Simulation summary

Compound; Space group; lab value; Theory; Atomic volume [Å^3/atom]
trigonal indium tin niobium sulfide InSnNb2S4; P3m1, no. 156; -; DFT (r2SCAN); 21.4
cubic Zr-Co-Rh-Sn compound ZrCoRhSn; F-43m, no. 216; -; DFT (r2SCAN); 16.5
SrPd3Al2; Cmcm; -; DFT (r2SCAN); 19.5
rutile SnO2; -; volume = 11.92 Å³/atom (diffraction); WC; 12.1